First-principles data

Experimentally, Cu5As2 (koutekite) has a density of 8.437 g/cm³ (from X-ray cell). Calculations on koutekite (Cu5As2) with r2SCAN yield an E_hull of 52 meV/atom, a cohesive energy of the solid of 3.55 eV atom⁻¹, a density of states at the Fermi level of 0.30 per eV per atom, a band value of the electronic specific heat coefficient of 5.04 mJ/(mol K²) and a density ρ of 8.26 g cm⁻³.

Calculations on Ti2InN in P63/mmc with r2SCAN+DMFT at 600 K with a fixed double counting yield a magnetic-ion character at the poorer band edge in DMFT, set to 0 if gapless or if a wide band determines the gap of 0.00 % and an electronic heat capacity coefficient by DMFT of 6.16 mJ/(mol K²).

Calculations on a (0001)-oriented film of Bi2Ti6N (thickness: approx. 14 Å, indexing: ordered cell, substitution: As for outermost Bi) with PBEsol+DMFT yield an electronic specific-heat coefficient γ of 45.603 mJ/(mol K²).

Calculations on Sr2Pt7O18 in P-1 with r2SCAN yield an E_hull of 0.0 meV/atom, a cohesive energy of the solid of 4.52 eV atom⁻¹, a density of states at the Fermi level of 0.18 per eV per atom, a band value of the electronic specific heat coefficient of 11.1 mJ/(mol K²), a density ρ of 9.60 g cm⁻³ and a spin-orbit-corrected formation energy per atom of -1.041 eV atom⁻¹.

Calculations on TiPdAl in P63/mmc with PBEsol+DMFT yield an electronic specific-heat coefficient γ of 6.303 mJ/(mol K²).

Calculations on RhWO4 in Cmmm (constrained to the WCrO4 lattice) with PBEsol+DMFT yield an electronic specific-heat coefficient γ of 3.246 mJ/(mol K²).

Calculations on AgAlTe2 (silver aluminum telluride) in Pmn2_1 with r2SCAN+rVV10 yield a constant-volume heat capacity at 50 K of 45.6 J/(mol K), a constant-volume heat capacity at 100 K of 71.2 J/(mol K), a constant-volume heat capacity at 200 K of 89.2 J/(mol K), a constant-volume heat capacity at 298 K of 94.4 J/(mol K), a constant-volume heat capacity at 600 K of 98.4 J/(mol K) and a constant-volume heat capacity at 1000 K of 99.2 J/(mol K).

Experimentally, VSrO3 (Pm-3m) has a Sommerfeld coefficient of 8.2 mJ/(mol K²) (from about 0.5 to 20 K, by heat-pulse calorimetry, on a polycrystal). With PBEsol+DMFT at 600 K, paramagnetic, we obtain for cubic VSrO3 in Pm-3m (double counting: following, bands: pbesol, kelvin: 600) a gap in the paramagnetic DMFT spectral function of 0.0 eV, a mass enhancement m*/m from DFT+DMFT of 1.63, a linear specific-heat coefficient γ (DMFT, per f.u.) of 7.6 mJ/(mol K²), a largest screened local moment along one axis from paramagnetic DMFT of 0.38 μ_B and a max. local √⟨m_z²⟩ (DMFT) of 1.57 μ_B.

Calculations on Ta3LiB8 in P6/mmm (element: Li) with r2SCAN, harmonic, at constant volume yield a harmonic heat capacity CV at 298 K (r2SCAN) of 191 J/(mol K).

With r2SCAN, we obtain for Cd2SeO3F2 in Pnma a phonon entropy Sph(50 K) of 24.8 J/(mol K), a phonon entropy Sph(100 K) of 71.2 J/(mol K), a phonon entropy Sph(200 K) of 152.8 J/(mol K), a phonon entropy Sph(298 K) of 213.6 J/(mol K), a phonon entropy Sph(600 K) of 338.4 J/(mol K) and a phonon entropy Sph(1000 K) of 436.8 J/(mol K).

With PBEsol, we obtain for BaYAgSe3 in Cmcm a lowest Γ-point phonon frequency excluding acoustic modes (imaginary reported as negative) of 44.61 cm^-1, a direction-averaged CLTE at 300 K of 16.49 ×10⁻⁶ K⁻¹, a macroscopic Grüneisen parameter at 300 K of 1.566, an isobaric heat capacity Cp at T = 300 K of 148.56 J/(mol K) and a S_298.15 of 253.02 J/(mol K).

When GeS2 (phase not stated) is measured, the standard entropy is 87.446 J/(mol K) (298.15 K). With r2SCAN+rVV10, harmonic, we obtain for GeS2 (germanium disulfide) in Ibam an upper bound over lower bound of the lowest forbidden phonon frequency range (DFT-r2SCAN, 1 if there is none) of 1.18, a zero-point energy (ZPE) calculated with r2SCAN of 43.5 meV/atom and an entropy of lattice vibrations at 298 K at the r2SCAN level of 91.2 J/(mol K).

With r2SCAN, we obtain for In4Cu2Sr in Pnma an E_hull of 58 meV/atom, a cohesive energy of the solid of 2.99 eV atom⁻¹, a density of states at the Fermi level of 0.31 per eV per atom, a band value of the electronic specific heat coefficient of 5.11 mJ/(mol K²) and a density ρ of 7.26 g cm⁻³.

Calculations on AgRh2Y3 in P4/mmm with PBEsol+DMFT yield an electronic specific-heat coefficient γ of 7.890 mJ/(mol K²).

With r2SCAN, we obtain for HfZr3Zn8 in P3m1 an E_hull of 9 meV/atom, a cohesive energy of the solid of 3.28 eV atom⁻¹, a density of states at the Fermi level of 0.41 per eV per atom, a band value of the electronic specific heat coefficient of 11.6 mJ/(mol K²), a density ρ of 8.20 g cm⁻³ and a spin-orbit-corrected formation energy per atom of -0.344 eV atom⁻¹.

With r2SCAN+rVV10, we obtain for YPaSe4 in C2/m a phonon entropy Sph(50 K) of 34.8 J/(mol K), a phonon entropy Sph(100 K) of 93.0 J/(mol K), a phonon entropy Sph(200 K) of 180.0 J/(mol K), a phonon entropy Sph(298 K) of 236.4 J/(mol K), a phonon entropy Sph(600 K) of 338.4 J/(mol K) and a phonon entropy Sph(1000 K) of 414.6 J/(mol K).

Calculations on AlRuFeCr in Imm2 with r2SCAN yield an E_hull of 224 meV/atom, a cohesive energy of the solid of 4.64 eV atom⁻¹, a density of states at the Fermi level of 1.02 per eV per atom, a band value of the electronic specific heat coefficient of 9.64 mJ/(mol K²) and a density ρ of 7.65 g cm⁻³.

Calculations on InCu4Co in F-43m (under biaxial strain of -0.8% in the (001) plane) with PBEsol+DMFT (remark: doubtful: the result may have an error that comes from the set-up or the analysis) yield an electronic specific-heat coefficient γ of 50.934 mJ/(mol K²).

Calculations on Hf4AgS8 in R-3m with r2SCAN yield an E_hull of 74 meV/atom, a cohesive energy of the solid of 5.59 eV atom⁻¹, a density of states at the Fermi level of 0.36 per eV per atom, a band value of the electronic specific heat coefficient of 11.2 mJ/(mol K²), a density ρ of 6.01 g cm⁻³ and a spin-orbit-corrected formation energy per atom of -1.588 eV atom⁻¹.

Calculations on TiCoBa2O6 in C2/m with r2SCAN+U yield a phonon entropy Sph(50 K) of 19 J/(mol K), a phonon entropy Sph(100 K) of 65 J/(mol K), a phonon entropy Sph(200 K) of 156 J/(mol K), a phonon entropy Sph(298 K) of 230 J/(mol K), a phonon entropy Sph(600 K) of 384 J/(mol K) and a phonon entropy Sph(1000 K) of 507 J/(mol K).

With PBEsol+DMFT, we obtain for TaTiHf4 in Amm2 an electronic specific-heat coefficient γ of 26.244 mJ/(mol K²).

As measured, CrI3 (P3121) has a standard entropy of 199.6 J/(mol K) (298.15 K). With r2SCAN+U+rVV10, we obtain for CrI3 (chromium triiodide) in R-3 a phonon entropy Sph(50 K) of 33.2 J/(mol K), a phonon entropy Sph(100 K) of 77.6 J/(mol K), a phonon entropy Sph(200 K) of 136.8 J/(mol K), a phonon entropy Sph(298 K) of 174.8 J/(mol K), a phonon entropy Sph(600 K) of 243.2 J/(mol K) and a phonon entropy Sph(1000 K) of 294.0 J/(mol K).

Calculations on PtPdW in Cmcm (under biaxial strain of +1.2% in the (100) plane) with PBEsol+DMFT yield an electronic specific-heat coefficient γ of 4.257 mJ/(mol K²).

Calculations on Ga3Sr2Si2 in C2/m with r2SCAN yield an E_hull of 128 meV/atom, a cohesive energy of the solid of 3.46 eV atom⁻¹, a density of states at the Fermi level of 0.35 per eV per atom, a band value of the electronic specific heat coefficient of 5.74 mJ/(mol K²) and a density ρ of 4.47 g cm⁻³.

Calculations on Ga4As3N in P-43m with r2SCAN yield an E_hull of 221 meV/atom, a cohesive energy of the solid of 3.38 eV atom⁻¹, a density of states at the Fermi level of 0.05 per eV per atom, a band value of the electronic specific heat coefficient of 0.88 mJ/(mol K²) and a density ρ of 5.54 g cm⁻³.

Calculations on ScZrAs2 in I41/amd (temperature: 300) with self-consistent phonons (a learned potential corrected by r2SCAN, on DFT's structure as the potential relaxed it when warm) yield a SCPH vibrational entropy S_vib at 300 K (r2SCAN-corrected potential) of 125.2 J/(mol K), a temperature above which the structure is dynamically stable by SCPH with a machine-learning potential corrected to r2SCAN of 0.0 K and an anharmonicity score at 300 K for classical nuclei from SCPH with an r²SCAN-corrected ML potential of 0.17.

Calculations on TiCo in Pm-3m (-3.6% uniaxial strain along [111], other dimensions held) with PBEsol+DMFT yield an electronic specific-heat coefficient γ of 8.756 mJ/(mol K²).

Calculations on PdSe2F in C222_1 (+2% [100] uniaxial strain) with PBEsol+DMFT yield an electronic specific-heat coefficient γ of 4.700 mJ/(mol K²).

With r2SCAN, we obtain for Al3Pd2La2 in C2/m an E_hull of 33 meV/atom, a cohesive energy of the solid of 4.61 eV atom⁻¹, a density of states at the Fermi level of 0.64 per eV per atom, a band value of the electronic specific heat coefficient of 10.50 mJ/(mol K²) and a density ρ of 6.28 g cm⁻³.

Calculations on Al2InP2Sb in Cm with PET-OMAD-S (machine-learned potential) yield a lowest Γ-point phonon frequency excluding acoustic modes (imaginary reported as negative) of 63.46 cm^-1, a direction-averaged CLTE at 300 K of 3.655 ×10⁻⁶ K⁻¹, a macroscopic Grüneisen parameter at 300 K of 0.477, an isobaric heat capacity Cp at T = 300 K of 132.66 J/(mol K) and a S_298.15 of 177.54 J/(mol K).

With r2SCAN, we obtain for LaPd2Sn2 in P21/m an E_hull of 0.0 meV/atom, a cohesive energy of the solid of 4.59 eV atom⁻¹, a density of states at the Fermi level of 0.53 per eV per atom, a band value of the electronic specific heat coefficient of 6.25 mJ/(mol K²), a density ρ of 8.59 g cm⁻³ and a spin-orbit-corrected formation energy per atom of -0.861 eV atom⁻¹.

With PBEsol+DMFT, we obtain for Ir3Fe in P4/mmm an electronic specific-heat coefficient γ of 14.304 mJ/(mol K²).